Simulation summary

BaMgF4 in Cmc21 by r2SCAN → mean atomic volume V_at (T = 300 K) 14.77 Å³/atom, theoretical density at a temperature of 300 K 4.45 g/cm3, static bulk modulus 57 GPa [experiment: volume 14.43 Å³/atom (10 K, diffraction), density 4.539 g/cm³ (orthorhombic, 293 K, X-ray density), bulk modulus 60.65 GPa (orthorhombic, 293 K, adiabatic, Hill average of measured single-crystal constants, ultrasonic pulse)]
B₄Cr₃ in #71 by r2SCAN → mean atomic volume V_at (T = 300 K) 8.30 Å³/atom, theoretical density at a temperature of 300 K 5.70 g/cm3, static bulk modulus 204 GPa, bulk modulus (0 K) 202 GPa [experiment: volume 8.20 Å³/atom (diffraction), density 5.76 g/cm³ (orthorhombic)]